Calculated properties

| formula | space group | case | observed | method | remark | result |
|---|---|---|---|---|---|---|
| Mo1 N4 Sc3 | P2/c | - | - | r²SCAN | - | theoretical density 5.46 g/cm³ |
| La3VO6 | Cmc21 | - | - | r2SCAN+U and HSE06 | signs depend on the cell's orientation | piezoelectric charge constant (d15) 4.7 pC/N; piezoelectric charge constant (d24) -1.8 pC/N; piezoelectric charge constant (d31) -1.2 pC/N; piezoelectric charge constant (d32) -2.4 pC/N; piezoelectric charge constant (d33) 1.6 pC/N |
| film of orthorhombic InGaN2(100) [wurtzite (11-20)] on monoclinic NdB3O6(10-1) | - | - | - | r2SCAN+rVV10 | - | interfacial work of separation 0.83 J/m2; closest atomic contact across the interface 1.55 Å; interface dipole potential step ΔV 0.20 eV |
| Al1 Lu1 Mg1 O4 | Imma | +2% uniaxial strain along [010] | - | r²SCAN | - | energy relative to the unstrained structure 2.844 meV atom⁻¹; axial stress under uniaxial loading (tensile positive) 3.922 GPa |
| V3Mn4C5 | P-3m1 | (01-12) surface | - | r²SCAN | - | work function 4.05 eV |
| Ru5 Sc1 V4 | P4/mmm | - | - | r²SCAN | - | average volume per atom 13.9 A^3/atom |
| N1 O1 Ta1 | C2/m | -2.4% biaxial strain in the (001) plane, other dimensions held | - | r²SCAN | - | lowest Γ-point phonon frequency excluding acoustic modes (imaginary reported as negative) 80.67 cm⁻¹; average high-frequency dielectric constant 6.633; polarization-averaged long-wavelength refractive index 2.575 |
| As2 Ga1 Y6 | P-62m | - | - | r2SCAN+rVV10 | - | modulus of rigidity (G) 39.8 GPa; Young's modulus 100 GPa; ν 0.26; theoretical density 5.49 g/cm³; bulk modulus B 68.3 GPa; AU 0.17 |
| Cl3 Pr3 Ru1 | Pnma | - | volume = 25.76 Å³/atom (293 K, diffraction) | r2SCAN+rVV10 | - | average volume per atom 25.4 A^3/atom |
| MgInCrO4 | P4122 | - | - | HSE | - | electronic dielectric constant 3.98; n 1.99; double refraction 0.006; sub-bandgap reflectance 0.110; αe 9.42 Å³ per formula unit |
| Al5 Co6 Ti1 | Cmmm | - | - | r²SCAN | - | C44 138 GPa; C55 142 GPa; C66 82.5 GPa |
| Ag3Zn4 | P63/m | - | - | r²SCAN | - | compression modulus 104 GPa |
| Ge2 Mn1 | I4/mcm | Zn_Mn, 1 in 8 | - | LDA | doubtful: it includes the strain energy of another functional's geometry | ΔE_sub 0.96 eV |
| As2 Ba1 Ga1 | C2/c | - | - | r2SCAN+rVV10 | - | formation energy per atom -0.81 eV atom⁻¹ |
| iron(II,III) oxide | I41/amd | Sb_Fe (6-fold site), 1 in 12 | - | HSE | - | DOS within ~0.4 eV of EF 0.034 states/eV per atom; spin polarization near the Fermi level -100 %; net magnetic moment of the simulation cell (spin only) 49 μB; max. atomic spin moment ms 4.179 μB |
| C1 Ge2 Si7 | Imm2 | - | - | r²SCAN | - | formation energy per atom 0.21 eV atom⁻¹ |
| Sc2B3C2 | Cmmm | - | - | r²SCAN | - | interband ε2 at 3 eV 8.5; interband ε2 at 5 eV 5.6 |
| MgZrCo2Ni2 | Imm2 | 1 + 1 superlattice | - | GGA-PBEsol | - | theoretical density 7.554 g/cm³; mean NN distance 2.501 Å; lattice parameter a 4.716 Å; b-axis lattice constant 4.785 Å; length of lattice vector c 6.833 Å; mean separation ⟨d⟩ between cobalt and its 6 closest neighbors 2.383 Å |
| C8H8FNO2 | P21/c | - | - | r2SCAN+rVV10 shifted to the HSE06 gap | - | E_onset (direct absorption, α = 1/μm) 5.11 eV; calculated absorption onset energy minus bandgap 0.16 eV; E_onset (direct absorption, α = 10/μm) 5.16 eV; α at 589 nm (direct transitions only) 0.00 per μm; ideal solar cell efficiency η (thickness L = 0.5 μm, direct absorption) 0.0 % |
| Fe2 Na1 O12 P3 Zn1 | P212121 | - | - | r2SCAN+U shifted to the HSE06 gap | - | E_onset (direct absorption, α = 1/μm) 4.01 eV; calculated absorption onset energy minus bandgap 0.05 eV; E_onset (direct absorption, α = 10/μm) 4.24 eV; α at 589 nm (direct transitions only) 0.00 per μm; ideal solar cell efficiency η (thickness L = 0.5 μm, direct absorption) 0.0 % |
| Ru5 Sc4 W1 | P4/mmm | - | - | r²SCAN | - | Sc 3d electron count per atom (filled states) 1.8; normalized first moment of the occupied Sc 3d projected density of states about EF -1.95 eV; W 5d electron count per atom (filled states) 4.7; normalized first moment of the occupied W 5d projected density of states about EF -3.76 eV; Ru 4d electron count per atom (filled states) 7.5; normalized first moment of the occupied Ru 4d projected density of states about EF -2.18 eV |
| ordered Sc2Te2.5Se0.5 | C2/m | - | - | r2SCAN+rVV10 | - | single-axis rms displacement u_rms (Sc, 298 K) 0.102 Å; single-axis rms displacement u_rms (Te, 298 K) 0.102 Å; single-axis rms displacement u_rms (Se, 298 K) 0.090 Å |
| Al1 C3 Ta4 | P63/mmc | - | - | r²SCAN | - | interband ε2 at 0.5 eV 40; interband ε2 at 0.75 eV 25; interband ε2 at 1 eV 18; interband ε2 at 1.25 eV 12; interband ε2 at 1.5 eV 20; interband ε2 at 2 eV 31 |
| C14H16MgN2O12 | P-1 | - | - | r2SCAN+rVV10 | - | N 2p electron count per atom (filled states) 1.9; mean energy of the filled nitrogen 2p states measured from the valence band edge -7.76 eV; H 1s electron count per atom (filled states) 0.5; mean energy of the filled hydrogen 1s states measured from the valence band edge -5.76 eV; C 2p electron count per atom (filled states) 2.7; mean energy of the filled carbon 2p states measured from the valence band edge -4.33 eV |
| ordered SrGe0.25Si0.75 | Pmm2 | - | - | r²SCAN | - | calculated band gap 0.00 eV |
| Ta2AuZn | Cmm2 | - | - | r²SCAN | - | EFG Vzz (Zn) -3.10 ×10²¹ V/m²; zinc electric field gradient (EFG) asymmetry parameter 0.45; absolute value of the nuclear quadrupole coupling constant of zinc 9.14 MHz; highest NQR transition frequency for Zn 2.65 MHz |
| Na2 O3 Pt1 | Fddd | - | - | r²SCAN | - | ⟨q_Bader⟩(Na) 0.87 e; ⟨q_Bader⟩(Pt) 1.50 e; ⟨q_Bader⟩(O) -1.08 e |
| film of cubic HfC(100) on rhombohedral CaPdF6(11-20) | - | - | - | r2SCAN+rVV10 | - | closest atomic contact across the interface 1.98 Å; interface dipole potential step ΔV -2.60 eV |
| Fe72Al5B23 amorphous alloy (at.%) | - | - | - | r²SCAN | a learned potential made the glass | mass per unit volume 7.02 g/cm³ |
| Bi3 Nb1 O7 | C2221 | +2.4% biaxial strain in the (010) plane, other dimensions held | - | evGW0@r2SCAN | - | calculated band gap 3.00 eV |
| Mo1 Nb1 Ni6 | Pmm2 | - | - | r²SCAN | - | Tc assuming an effective Coulomb repulsion μ* of 0.10 0.00 K; Tc assuming an effective Coulomb repulsion μ* of 0.16 0.00 K |
| Bi4 Ge1 Se7 | P-3m1 | - | - | HSE06 with spin–orbit coupling | - | thermopower S (undoped, a direction, 300 K) -125 uV/K |